First-principles data

formula; symmetry; system; functional; remark; result; observed
MgRbCl3; P6_3/mmc; -; r²SCAN+rVV10; -; bulk modulus B0 29 GPa; -
SnGa2Pt9; P4/mmm; tin-119 Mössbauer spectra; DFT-r2SCAN; -; "δ(Sn) relative to CaSnO3 or SnO2 1.49 mm/s; tin quadrupole splitting Δ -0.21 mm/s; electric field gradient Vzz at Sn 2.57 ×10²¹ V/m²; η of the EFG at Sn 0.00"; -
Pt3Mo; Pmmn; -; DFT-r2SCAN; -; N(EF) including spin-orbit coupling 0.74 per eV per atom; -
MnCuSr2O3S; P4/nmm; -; DFT-r2SCAN; -; "Mn quadrupolar coupling magnitude 24.8 MHz; frequency of the uppermost Mn NQR line 7.45 MHz; electric field gradient Vzz at S 2.00 ×10²¹ V/m²; η of the EFG at S 0.00; S quadrupolar coupling magnitude 3.36 MHz; frequency of the uppermost S NQR line 1.68 MHz"; -
ordered Cd0.2Zn0.8Se; R3m; -; DFT-r2SCAN; signs depend on the cell's orientation; "electronic contribution to the Pockels coefficient r33 -3.15 pm/V; electronic contribution to the Pockels coefficient r22 1.93 pm/V; electronic contribution to the Pockels coefficient r51 1.28 pm/V; electronic contribution to the Pockels coefficient r13 1.30 pm/V"; -
WZrN2; P-6; -; DFT-PBEsol; without LO-TO splitting; highest phonon wavenumber at q = 0 (without LO–TO splitting) 715 cm⁻¹; -
rock salt BaO; -; 2 GPa; DFT-PBEsol; -; "one-third of the trace of the high-frequency dielectric tensor 4.302; directionally averaged long-wavelength refractive index 2.074; ne − no 0.000"; BaO (Fm-3m) at ambient pressure: electronic permittivity 3.83, refractive index 1.98 (at 589.3 nm, 293 K)
GaBe2Ru2 (001) surface; I4/mmm; -; DFT-r2SCAN; -; specific surface energy 1.47 J m-2; -